Calculations on ordered Cd0.5Hg0.5MnS2 (space group I-42m, tetragonal) with MACE-MPA-0 (machine-learned potential) yield a volume of 24.1 Å³ per atom.
With BEEF-vdW, we obtain for Ta$_4$AlC$_3$ (space group #194) a volume of 12.9 Å³ per atom. In the lab, Ta4AlC3 (P63/mmc) shows a volume of 12.64 Å³/atom (293 K, diffraction).
Calculations on As$_2$O$_2$Te (space group #139) with HSE06 yield a volume of 15.5 Å³ per atom.
Calculations on CaMg$_{14}$CoO$_{16}$ (space group #47) with r2SCAN+U yield a volume of 9.7 Å³ per atom.